Simulation summary

r2SCAN+U run on LaMgCrSnO6 [Pc, #7] finished: EFG Vzz (Sn) = 2.69 ×10²¹ V/m², tin electric field gradient (EFG) asymmetry parameter = 0.42
DFT-r2SCAN run on Zr6PtBi [Pm-3, #200] finished: EFG Vzz (Zr) = -10.2 ×10²¹ V/m², zirconium electric field gradient (EFG) asymmetry parameter = 0.80, magnitude of the Zr quadrupole coupling constant = 43.3 MHz, position of the highest-frequency peak in the zirconium NQR spectrum = 11.9 MHz, EFG Vzz (Pt) = 0.00 ×10²¹ V/m², EFG Vzz (Bi) = 0.00 ×10²¹ V/m²
DFT-r2SCAN run on Sr3Pd8Ag [R3m, #160] finished: EFG Vzz (Ag) = -1.71 ×10²¹ V/m², silver electric field gradient (EFG) asymmetry parameter = 0.00
r2SCAN+rVV10 run on C10H8CdN2O4S [P-42_1m, #113] finished: EFG Vzz (S) = 0.60 ×10²¹ V/m², sulfur electric field gradient (EFG) asymmetry parameter = 0.00, magnitude of the S quadrupole coupling constant = 1.01 MHz, position of the highest-frequency peak in the sulfur NQR spectrum = 0.504 MHz
DFT-r2SCAN run on CeHgV2O8 [I-4m2] finished: EFG Vzz (Ce) = 6.89 ×10²¹ V/m², cerium electric field gradient (EFG) asymmetry parameter = 0.00
DFT-r2SCAN run on YRh4Ge2 [Pnma, #62] finished: EFG Vzz (Y) = 2.47 ×10²¹ V/m², yttrium electric field gradient (EFG) asymmetry parameter = 0.50
DFT-r2SCAN run on FrAgF3 [I4/mcm, #140] finished: EFG Vzz (Fr) = 0.013 ×10²¹ V/m², francium electric field gradient (EFG) asymmetry parameter = 0.00, EFG Vzz (Ag) = -9.89 ×10²¹ V/m², silver electric field gradient (EFG) asymmetry parameter = 0.31
DFT-r2SCAN run on La8FeGa2 [C2/m] finished: EFG Vzz (Fe) = 2.54 ×10²¹ V/m², iron electric field gradient (EFG) asymmetry parameter = 0.88, EFG Vzz (Ga) = -3.15 ×10²¹ V/m², gallium electric field gradient (EFG) asymmetry parameter = 0.54, magnitude of the Ga quadrupole coupling constant = 13.0 MHz, position of the highest-frequency peak in the gallium NQR spectrum = 6.82 MHz
DFT-r2SCAN run on BaRh2(SeO3)4 [P2/c, #13] finished: EFG Vzz (Ba) = -6.35 ×10²¹ V/m², barium electric field gradient (EFG) asymmetry parameter = 0.10, magnitude of the Ba quadrupole coupling constant = 36.2 MHz, position of the highest-frequency peak in the barium NQR spectrum = 18.1 MHz
DFT-r2SCAN run on NiAsTe [P21/c] finished: EFG Vzz (Ni) = 2.01 ×10²¹ V/m², nickel electric field gradient (EFG) asymmetry parameter = 0.25, magnitude of the Ni quadrupole coupling constant = 7.88 MHz, position of the highest-frequency peak in the nickel NQR spectrum = 3.98 MHz, EFG Vzz (As) = 17.4 ×10²¹ V/m², arsenic electric field gradient (EFG) asymmetry parameter = 0.20
DFT-r2SCAN run on Nb2W6Mo3 [C2/m, #12] finished: EFG Vzz (Nb) = 2.89 ×10²¹ V/m², niobium electric field gradient (EFG) asymmetry parameter = 0.38, magnitude of the Nb quadrupole coupling constant = 22.4 MHz, position of the highest-frequency peak in the niobium NQR spectrum = 3.69 MHz
r2SCAN+U run on YbCu3Fe4O12 [Im-3, #204] finished: EFG Vzz (O) = 8.32 ×10²¹ V/m², oxygen electric field gradient (EFG) asymmetry parameter = 0.98, magnitude of the O quadrupole coupling constant = 5.15 MHz, position of the highest-frequency peak in the oxygen NQR spectrum = 1.37 MHz
r2SCAN+U run on BaNi2(PO4)2 [R-3, #148] finished: EFG Vzz (Ba) = 11.8 ×10²¹ V/m², barium electric field gradient (EFG) asymmetry parameter = 0.00, magnitude of the Ba quadrupole coupling constant = 67.2 MHz, position of the highest-frequency peak in the barium NQR spectrum = 33.6 MHz, EFG Vzz (Ni) = 0.22 ×10²¹ V/m², nickel electric field gradient (EFG) asymmetry parameter = 0.00
DFT-r2SCAN run on K4La3BiO8 [R-3m, #166] finished: EFG Vzz (La) = 18.3 ×10²¹ V/m², lanthanum electric field gradient (EFG) asymmetry parameter = 0.06, magnitude of the La quadrupole coupling constant = 91.0 MHz, position of the highest-frequency peak in the lanthanum NQR spectrum = 19.5 MHz, EFG Vzz (Bi) = 1.08 ×10²¹ V/m², bismuth electric field gradient (EFG) asymmetry parameter = 0.00
r2SCAN+rVV10 run on Rb2Ag2VTe4 [C222, #21] finished: EFG Vzz (Rb) = -1.67 ×10²¹ V/m², rubidium electric field gradient (EFG) asymmetry parameter = 0.91, magnitude of the Rb quadrupole coupling constant = 5.39 MHz, position of the highest-frequency peak in the rubidium NQR spectrum = 3.04 MHz, EFG Vzz (V) = 3.53 ×10²¹ V/m², vanadium electric field gradient (EFG) asymmetry parameter = 0.17
r2SCAN+rVV10 run on CsRbGeSeS2 [C2/m, #12] finished: EFG Vzz (Cs) = 5.71 ×10²¹ V/m², cesium electric field gradient (EFG) asymmetry parameter = 0.63, magnitude of the Cs quadrupole coupling constant = 0.474 MHz, position of the highest-frequency peak in the cesium NQR spectrum = 0.097 MHz, EFG Vzz (Rb) = 2.77 ×10²¹ V/m², rubidium electric field gradient (EFG) asymmetry parameter = 0.67
DFT-r2SCAN run on Pd2Pt3Zn3 [Immm, #71] finished: EFG Vzz (Pd) = 3.10 ×10²¹ V/m², palladium electric field gradient (EFG) asymmetry parameter = 0.21, magnitude of the Pd quadrupole coupling constant = 49.4 MHz, position of the highest-frequency peak in the palladium NQR spectrum = 14.7 MHz
DFT-r2SCAN run on ZnInF5 [C2/c] finished: EFG Vzz (Zn) = -6.56 ×10²¹ V/m², zinc electric field gradient (EFG) asymmetry parameter = 0.22, magnitude of the Zn quadrupole coupling constant = 19.4 MHz, position of the highest-frequency peak in the zinc NQR spectrum = 5.75 MHz, EFG Vzz (In) = 8.27 ×10²¹ V/m², indium electric field gradient (EFG) asymmetry parameter = 0.47
DFT-r2SCAN run on NaNiH3 [Pm-3m, #221] finished: EFG Vzz (Na) = 0.00 ×10²¹ V/m², EFG Vzz (Ni) = 0.00 ×10²¹ V/m², EFG Vzz (H) = 0.89 ×10²¹ V/m², hydrogen electric field gradient (EFG) asymmetry parameter = 0.00, magnitude of the H quadrupole coupling constant = 0.061 MHz, position of the highest-frequency peak in the hydrogen NQR spectrum = 0.046 MHz
DFT-r2SCAN run on Ni15Cu4Zn [P4/mmm, #123] finished: EFG Vzz (Zn) = -0.12 ×10²¹ V/m², zinc electric field gradient (EFG) asymmetry parameter = 0.00, magnitude of the Zn quadrupole coupling constant = 0.365 MHz, position of the highest-frequency peak in the zinc NQR spectrum = 0.110 MHz
r2SCAN+rVV10 run on LiAcCl4 [I4_1/a, #88] finished: EFG Vzz (Cl) = -4.65 ×10²¹ V/m², chlorine electric field gradient (EFG) asymmetry parameter = 0.03, magnitude of the Cl quadrupole coupling constant = 9.18 MHz, position of the highest-frequency peak in the chlorine NQR spectrum = 4.59 MHz
r2SCAN+rVV10 run on Ba5SnBi2 [Pnma, #62] finished: EFG Vzz (Sn) = 8.34 ×10²¹ V/m², tin electric field gradient (EFG) asymmetry parameter = 0.89, EFG Vzz (Bi) = 11.3 ×10²¹ V/m², bismuth electric field gradient (EFG) asymmetry parameter = 0.99, magnitude of the Bi quadrupole coupling constant = 115 MHz, position of the highest-frequency peak in the bismuth NQR spectrum = 17.5 MHz
DFT-r2SCAN run on RbKHfO3 [C2/c] finished: EFG Vzz (Rb) = 5.55 ×10²¹ V/m², rubidium electric field gradient (EFG) asymmetry parameter = 0.77, magnitude of the Rb quadrupole coupling constant = 17.9 MHz, position of the highest-frequency peak in the rubidium NQR spectrum = 9.80 MHz, EFG Vzz (K) = 2.46 ×10²¹ V/m², potassium electric field gradient (EFG) asymmetry parameter = 0.37
DFT-r2SCAN run on ScGe3 [Cmcm, #63] finished: EFG Vzz (Sc) = -0.77 ×10²¹ V/m², scandium electric field gradient (EFG) asymmetry parameter = 0.26, magnitude of the Sc quadrupole coupling constant = 4.08 MHz, position of the highest-frequency peak in the scandium NQR spectrum = 0.868 MHz
r2SCAN+rVV10 run on Ba6AuSe2I3 [C2/m, #12] finished: EFG Vzz (Se) = 2.05 ×10²¹ V/m², selenium electric field gradient (EFG) asymmetry parameter = 0.03
DFT-r2SCAN run on WSb2S [C2/m] finished: EFG Vzz (W) = -7.92 ×10²¹ V/m², tungsten electric field gradient (EFG) asymmetry parameter = 0.85, EFG Vzz (S) = -3.04 ×10²¹ V/m², sulfur electric field gradient (EFG) asymmetry parameter = 0.01, magnitude of the S quadrupole coupling constant = 5.10 MHz, position of the highest-frequency peak in the sulfur NQR spectrum = 2.55 MHz
r2SCAN+rVV10 run on Cs4U3NpS12 [Im-3m, #229] finished: EFG Vzz (Cs) = 0.53 ×10²¹ V/m², cesium electric field gradient (EFG) asymmetry parameter = 0.46, magnitude of the Cs quadrupole coupling constant = 0.044 MHz, position of the highest-frequency peak in the cesium NQR spectrum = 0.009 MHz
r2SCAN+U run on Mn2Sn(PO4)3 [R-3c, #167] finished: EFG Vzz (Mn) = 3.98 ×10²¹ V/m², manganese electric field gradient (EFG) asymmetry parameter = 0.96, magnitude of the Mn quadrupole coupling constant = 31.7 MHz, position of the highest-frequency peak in the manganese NQR spectrum = 8.45 MHz, EFG Vzz (Sn) = -7.83 ×10²¹ V/m², tin electric field gradient (EFG) asymmetry parameter = 0.88
DFT-r2SCAN run on Y2Pd2In [Immm, #71] finished: EFG Vzz (Y) = 3.20 ×10²¹ V/m², yttrium electric field gradient (EFG) asymmetry parameter = 0.08, EFG Vzz (Pd) = 14.0 ×10²¹ V/m², palladium electric field gradient (EFG) asymmetry parameter = 0.00, magnitude of the Pd quadrupole coupling constant = 223 MHz, position of the highest-frequency peak in the palladium NQR spectrum = 66.9 MHz
DFT-r2SCAN run on Cs2CrO4 [Pnma, #62] finished: EFG Vzz (Cr) = 0.47 ×10²¹ V/m², chromium electric field gradient (EFG) asymmetry parameter = 0.23, magnitude of the Cr quadrupole coupling constant = 1.69 MHz, position of the highest-frequency peak in the chromium NQR spectrum = 0.852 MHz; vs experiment: quadrupole coupling 1.23 MHz (for Cr, for ⁵³Cr, at 295 K, by nuclear magnetic resonance)
DFT-r2SCAN run on TaPd9Zn2 [P4/mmm, #123] finished: EFG Vzz (Ta) = -1.99 ×10²¹ V/m², tantalum electric field gradient (EFG) asymmetry parameter = 0.00, magnitude of the Ta quadrupole coupling constant = 153 MHz, position of the highest-frequency peak in the tantalum NQR spectrum = 32.7 MHz, EFG Vzz (Zn) = 0.52 ×10²¹ V/m², zinc electric field gradient (EFG) asymmetry parameter = 0.00
r2SCAN+rVV10 run on SrSn4Se8 [R-3m] finished: EFG Vzz (Sr) = -5.94 ×10²¹ V/m², strontium electric field gradient (EFG) asymmetry parameter = 0.00, magnitude of the Sr quadrupole coupling constant = 43.8 MHz, position of the highest-frequency peak in the strontium NQR spectrum = 7.30 MHz